DFT results

formula, space group, theory, spin magnetisation [T], measured
TiOF, P41212, r2SCAN with spin–orbit coupling, 0.33, -
orthorhombic intermetallic CoPd, Pmma, r2SCAN with spin–orbit coupling, 1.08, "CoPd (alloy, Fm-3m): saturation moment per atom 1.165 μB (magnetic induction)"
tetragonal intermetallic Zr4FeCo3, I4/mmm, r2SCAN with spin–orbit coupling, 0.30, -
Hf3Co2Ir, Cmmm, r2SCAN with spin–orbit coupling, 0.31, -
orthorhombic intermetallic TiV2Ir5, Pbam, r2SCAN with spin–orbit coupling, 0.09, -
tetragonal intermetallic CoNi12Al3, P4/mmm, r2SCAN with spin–orbit coupling, 0.47, -
orthorhombic intermetallic Hf5ZrCo6, Immm, r2SCAN with spin–orbit coupling, 0.35, -
tetragonal cobalt nickel copper nitride CoNi2CuN, P4/mmm, r2SCAN with spin–orbit coupling, 0.52, -
rhombohedral magnesium chromium vanadium sulfide Mg2CrV3S8, R-3m, r2SCAN with spin–orbit coupling, 0.39, -
tetragonal intermetallic Zr5CoRu4, P4/mmm, r2SCAN with spin–orbit coupling, 0.09, -
rhombohedral manganese rhodium gallium germanide Mn2Rh4GaGe, R-3m, r2SCAN with spin–orbit coupling, 0.98, -
trigonal barium manganese vanadium oxide BaMnV2O8, P-3, r2SCAN with spin–orbit coupling, 0.21, -
tetragonal intermetallic Ti5Mn3, P4/mmm, r2SCAN with spin–orbit coupling, 0.15, -
orthorhombic intermetallic Co5NiPt4, Pmmm, r2SCAN with spin–orbit coupling, 1.13, -
tetragonal intermetallic MoFeIr2, I4/mmm, r2SCAN with spin–orbit coupling, 0.55, -
trigonal niobium vanadium chloride NbVCl6, P-31m, r2SCAN with spin–orbit coupling, 0.12, -
hexagonal intermetallic YFe3Ga2, P6/mmm, r2SCAN with spin–orbit coupling, 0.72, -
trigonal intermetallic TaCo3Ga2, P-3m1, r2SCAN with spin–orbit coupling, 0.32, -
MnPd7Te2, I4/mmm, r2SCAN with spin–orbit coupling, 0.31, -
tetragonal intermetallic CoPd3Pt4, I4/mmm, r2SCAN with spin–orbit coupling, 0.49, -
Fe5Ni7, C2/m, r2SCAN with spin–orbit coupling, 1.70, -
tetragonal vanadium arsenide V3As2, P4/m, r2SCAN with spin–orbit coupling, 0.15, -
CuCr4GeS8, F-43m, r2SCAN with spin–orbit coupling, 0.52, -
tetragonal intermetallic MnFe4Pd15, P4/mmm, r2SCAN with spin–orbit coupling, 0.92, -
ZrFe4B2, P42/mnm, r2SCAN with spin–orbit coupling, 1.29, -
monoclinic calcium manganese chloride CaMnCl6, C2, r2SCAN with spin–orbit coupling, 0.17, -
tetragonal calcium nickel rhodium boride CaNiRh2B, P4/mmm, r2SCAN with spin–orbit coupling, 0.12, -
tetragonal intermetallic VMn2Pd9, P4/mmm, r2SCAN with spin–orbit coupling, 0.52, -
tetragonal intermetallic Fe5RhPd4, P4/mmm, r2SCAN with spin–orbit coupling, 1.56, -
tetragonal intermetallic YZr4Co5, P4/mmm, r2SCAN with spin–orbit coupling, 0.30, -
rhombohedral magnesium cobalt manganese sulfide Mg2Co3MnS8, R-3m, r2SCAN with spin–orbit coupling, 0.19, -
tetragonal cobalt silicide Co2Si3, P-4c2, r2SCAN with spin–orbit coupling, 0.20, -